formula, space group, case, theory, remark, result, lab value
ordered Hf0.25Ti0.75O2, #115, -, PBE, doubtful, lowest zone-center optical phonon frequency (negative if imaginary) -99.19 1/cm, -
Fr3SnBr5, #15, -, r²SCAN+rVV10, -, average volume per atom 42.9 Å^3/atom, -
CaAgSb, #129, -, r²SCAN+rVV10, -, calculated density 5.97 g/cm^3; ΔE vs. competing phases 28 meV atom⁻¹; cohesive energy (E_coh) 3.50 eV/atom; N(EF) 0.05 per eV per atom, -
KNaB2O4, R32, -, r2SCAN, -, clamped-ion dielectric permittivity ε(∞) 2.34; minimum optical vibrational frequency -79 1/cm; maximum zone-center phonon frequency with LO-TO splitting 1574 1/cm, -
YGe2, #141, -, r2SCAN, -, magnetic moment per atom 0.00 Bohr magnetons per atom, -
CaCu2Ge2, #139, -, "r²SCAN, for the best-conducting or the mean polarisation", above a zero of ε1 at 1.95 eV that is too damped to count, Epl of the lowest plasmon mode (best-conducting or average polarization) 15.23 eV, -
LaOCl, P4/nmm, -, GW (G₀W₀@PBEsol), -, theoretical minimum direct band gap 6.668 eV, -
LiMgBO3, P-1, -, r2SCAN, -, magnetic moment per atom 0.00 Bohr magnetons per atom, -
Ta (tantalum), #229, -, PBE, -, "density of states within about 0.2 eV of the Fermi energy 1.351 states/eV per atom; average Fermi velocity 5.874 10⁵ m/s; polarization-averaged intraband plasma energy 8.708 eV; bulk resistivity × MFP, directional mean 4.285 10⁻¹⁶ Ω m²", "plasma energy = 7.2 eV (295 K, Drude fit)"
SrPt3In2, #191, -, r2SCAN, -, magnetic moment per atom 0.00 Bohr magnetons per atom, -
VCl5, C2/m, -, r²SCAN+D4, -, calculated density 2.59 g/cm^3; ΔE vs. competing phases -13 meV atom⁻¹, -
SrPt3B2, P6/mmm, -, r2SCAN, -, optical transmission window width above the lowest-energy plasmon 0.00 eV; width of the energy window where the principal components of Re ε differ in sign 0.00 eV; chroma C* 2; CIELAB L* 81; red–green coordinate a* 0.00; CIE b* 2, -
CsSr2InCl6, R3, -, r²SCAN+rVV10, -, calculated density 3.10 g/cm^3; ΔE vs. competing phases 74 meV atom⁻¹; cohesive energy (E_coh) 3.90 eV/atom, -
CaBe2P2, P-3m1, -, r2SCAN, -, clamped-ion dielectric permittivity ε(∞) 8.60; lowest zone-center optical phonon frequency 153 1/cm; maximum zone-center phonon frequency with LO-TO splitting 569 1/cm; polar coupling factor 1/ε(∞) − 1/ε(0) 0.0456, -
CoBr2, P-3m1, -, r²SCAN+U+rVV10, -, magnetic moment per atom 0.00 Bohr magnetons per atom, -
cassiterite (tin dioxide), -, (001)-plane biaxial strain: -2.4%, LDA, -, direction-averaged hole mass mh (harmonic mean) 1.397 m_e; strain energy 14.02 meV atom⁻¹; ⟨σ∥⟩ (tension positive) -8.248 GPa, -